formula & method & unit cell volume [Å³] \\
\hline
VN (fcc, Fm-3m, 8 atoms per cell) & experiment & 70.8 \\
U3Bi4 (Th3P4 type, I-43d, Z = 4, x-ray diffraction) & experiment & 820 \\
BH5C5BrNO2 (P21/c, Z = 4, 293 K, diffraction) & experiment & 712.5 \\
Ba2Zn2Fe12O22 (Y-type hexaferrite, R-3m, 114 atoms per cell, hexagonal axes) & experiment & 1302 \\
Fe2AlB2 (Cmmm, Z = 2, powder XRD) & experiment & 92.34 \\
NaTl (B32, Fd-3m, Z = 8) & experiment & 413.2 \\
Te2P2O9 (Cc, 52 atoms per cell, 298 K, diffraction) & experiment & 686.7 \\
InP (F-43m, Z = 4, single crystal, 300 K) & experiment & 201.2 \\